r2SCAN with independent particles and G0W0's gap, at long wavelengths predicts that cubic Sr2TiGeO6 (Fm-3m) has a static birefringence Δn (IPA) of 0.000 and an independent-particle refractive index in the long-wavelength limit of 2.04.

r2SCAN predicts that orthorhombic TcCdB4 (Pbam) has an average volume per atom of 10.1 Å^3/atom.

r2SCAN predicts that orthorhombic ordered Ta0.5Nb0.5SeCl (Pmn2_1) has a calculated minimum direct band gap of 1.11 eV.

PBEsol gives trigonal Rb3Nb3O6(BO3)2 (P31m) a magnetic moment per atom of 0.00 μB/atom.

r2SCAN+rVV10 gives layered lithium cobalt dioxide (R-3m) a ΔH_f of -1.79 eV per atom. Experiment gives it a formation enthalpy of -679.6 kJ/mol, or -1.761 eV/atom (powder, 300 K).

r2SCAN+U gives triclinic KMn2O4 (P-1) a site magnetic moment (max.) of 3.30 μB, a μ_0M of 0.00 T and an energetic preference for ferromagnetism over the lowest-lying alternative ordering of -22 meV per magnetic atom.

HSE06 gives hexagonal thallium(I) tellurite (P6_3) a calculated E_g of 3.25 eV.

WC gives cubic cadmium(II) selenide (F-43m) (biaxial ε_∥ = +1.6%, (001) plane) a calculated E_g of 0.34 eV. Experiment gives unstrained CdSe (zincblende, F-43m) a band gap of 1.7 eV (300 K).

r2SCAN predicts that orthorhombic Na3Fe2CuAs3 (Cmme) has a density ρ of 4.60 g/cc, an energy relative to competing phases of -27 meV/atom and a cohesive energy of 3.21 eV per atom.

PET-OMat predicts that LaRhGeSi (Cmcm) has a (∂P/∂T)_V at 300 K (MLIP) of 2.87 MPa/K.

HSE06@PBE gives trigonal B2NP (P3m1) (uniaxial [1-100] strain of +1.6%) a calculated minimum direct band gap of 1.647 eV.

PBEsol predicts that YAlN2 (P3m1) (at 3 GPa) has a lowest zone-center optical phonon frequency (negative if imaginary) of 168.1 cm-1, a lattice thermal conductivity (κ_xx + κ_yy + κ_zz)/3 at 300 K of 25.31 W/mK, a κ_L perpendicular to c at 300 K of 27.36 W/mK, a lattice thermal conductivity κ_L along c at 300 K of 21.20 W/mK and a direction-averaged lattice contribution to the thermal conductivity at 300 K with every element isotopically pure of 25.32 W/mK.

PBEsol gives hexagonal Zr2BTe (P6_3/mmc) an electrical resistivity of a square nanowire 8 nm wide at 300 K of 51.6 uOhm cm.

r2SCAN predicts that monoclinic BaCaCoN2 (C2/m) has a density ρ of 4.60 g/cc and a cohesive energy of 4.35 eV per atom.

r2SCAN+rVV10 gives cubic Cs2PbSnBr6 (Fm-3m) a m*_DOS,e of 0.79 m_e, an electron effective mass in the lightest direction of 0.25 m_e, an electron effective mass in the heaviest direction of 0.25 m_e, a splitting between the lowest and next conduction bands at the conduction band minimum of 0.00 eV, a density of states effective mass of holes m_dh of 0.11 m_e and a lowest hole effective mass in any crystal direction of 0.12 m_e.

PBEsol predicts that tetragonal Sc2InN3 (I4/mmm) (uniaxial [001] strain of +2.4%) has a polycrystalline shear modulus in the Voigt-Reuss-Hill approximation of 127.6 GPa, a Young's modulus (Voigt–Reuss–Hill average) of 311.6 GPa, a C11 of 415.9 GPa, a C12 of 89.32 GPa and a C13 of 109.4 GPa.

r2SCAN+D3(BJ) gives a two-dimensional structure of CdI2-type cobalt(IV) oxide (2-layer-thick film) an energy of cleavage of 0.38 J m⁻².

r2SCAN gives NaAlO2 (Fd-3m) an average volume per atom of 9.2 Å^3/atom.

MACE-MPA-0+D3(BJ) (machine-learned potential) predicts that a two-dimensional structure of monoclinic TeCrO6 (Pm) (1L) has an energy of cleavage of 0.19 J m⁻².

r2SCAN predicts that hexagonal BaAc2O4 (P6_3/mmc) has a density ρ of 8.02 g/cc, an energy relative to competing phases of 32 meV/atom and a cohesive energy of 6.24 eV per atom.

PBEsol predicts that trigonal HgCd2S3 (P3m1) has a compression modulus of 61 GPa.

PBE+D3 predicts that tetragonal barium dioxide (I4/mmm) has an average volume per atom of 17.3 Å^3/atom. As measured, it has a volume of 16.33 Å³/atom (diffraction).

CHGNet 0.3.0+D3(BJ) (machine-learned potential) predicts that a two-dimensional structure of rhombohedral BiSbTe3 (R3m) (3-layer-thick film) has an energy of cleavage of 0.38 J m⁻².

r2SCAN predicts that perovskite-type LaRh3B has a site magnetic moment (max.) of 0.20 μB, a μ_0M of 0.08 T, an abs(P(E_F)) of 30 % and an energetic preference for ferromagnetism over the lowest-lying alternative ordering of 2 meV per magnetic atom.